formula  method  volume [Å³ per atom]  measured
B1 calcia  LAK  14.1  volume 13.92 Å³/atom (300 K, diffraction)